DFT results

Q: What does DFT (PBE) give for NiAs-type MgSe?
A: The V/N is 20.9 Å^3/atom.

Task: estimate the DFT (PBEsol) result for c-BN (8 GPa).
Answer: lattice parameter a 3.584 angstrom, mass per unit volume 3.582 g cm⁻³, mean NN distance 1.552 angstrom, minimum first-shell distance around B 1.552 angstrom, longest B–neighbour distance in the first coordination sphere 1.552 angstrom and relative volume change -1.982 %
Experimentally, BN (cubic, zinc blende, F-43m) at ambient pressure has a density of 3.4863 g/cm³ (X-ray diffraction). Experimentally, BN (zincblende, F-43m) at ambient pressure has a = 3.616 Å (X-ray powder diffraction).

Q: What does hybrid DFT (HSE06) give for hexagonal Ba1 Bi1 Na1 [P-62m, no. 189]?
A: The calculated smallest direct gap is 0.84 eV.

Task: estimate the r2SCAN+rVV10 result for hexagonal Ba1 Cl6 La1 Tl1 [P-6, no. 174].
Answer: V/N 27.0 Å^3/atom

Q: What does hybrid DFT (HSE06) give for monoclinic Mg2 O12 Re2 W1 [P21/c, no. 14]?
A: The calculated smallest direct gap is 4.69 eV.

Q: What does DFT (PBEsol) give for cubic N1 Ti3 Zn1 [Pm-3m, no. 221]?
A: The magnetic moment is 0.00 μB per atom.

Q: What does DFT (PBEsol) give for zinc blende CdSe [F-43m, no. 216] (-0.8% (001) biaxial strain)?
A: The V/N is 28.1 Å^3/atom.
When unstrained CdSe (P63mc) is measured, the volume is 28.05 Å³/atom (diffraction).

Task: estimate the VASP (PBEsol) result for carbon-doped BP with a dopant concentration of 10^17.11 cm⁻³, annealed at 700 °C after growth at 1100 °C, an anion share of 0 and a hydrogen pressure of 10^−1 bar.
Answer: log₁₀ of the hole density in cm⁻³ 17.06, acceptor ionization energy 0.0616 eV, compensating charge density (log10 of the value in cm⁻³) 14.92 and supersaturation (μ − μ_sat) -0.279 eV

Q: What does PET-MAD-S 1.6 (machine-learned potential) give for tetragonal Li2 N2 Si1 [I4/mmm, no. 139]?
A: The softest optical mode frequency at q = 0 (negative if unstable) is 191.8 cm^-1.

Q: What does DFT (r2SCAN) give for LiIr2Al [Fm-3m]?
A: The magnetic moment is 0.00 μB per atom.

Task: estimate the PBE+D3(BJ) result for trigonal Mo2 S1 Se2 Te1 [P3m1, no. 156].
Answer: calculated widest band gap in the vicinity of the Fermi level 0.443 eV and calculated energy of the lowest unoccupied state relative to the highest occupied state 0.443 eV

Task: estimate the r2SCAN+rVV10 result for CsAuBrCl2 [I4/mcm].
Answer: enthalpy of formation -1.23 eV/atom

Task: estimate the DFT (r2SCAN) result for cubic Bi1 O6 Sr2 Y1 [Fm-3m, no. 225].
Answer: high-frequency dielectric constant 4.02, lowest zone-center optical phonon frequency -191 cm^-1 and highest phonon frequency at Γ with the non-analytical term correction 771 cm^-1

Task: estimate the r2SCAN, of the electrons alone result for orthorhombic Ba1 Ge1 Se3 [Cmc21, no. 36].
Answer: optical index n 2.579 and birefringence Δn 0.401

Task: estimate the r2SCAN+rVV10 with independent particles and HSE06's gap, where absorption reaches 1 per μm result for rhombohedral Ag1 I2 [R-3m, no. 166].
Answer: optical absorption edge taken at α = 1 μm⁻¹ 2.56 eV

Task: estimate the PET-OMat-S (machine-learned potential) result for trigonal Al1 B1 N2 [P3m1, no. 156] (-1.2% (10-10) biaxial strain).
Answer: V/N 8.2 Å^3/atom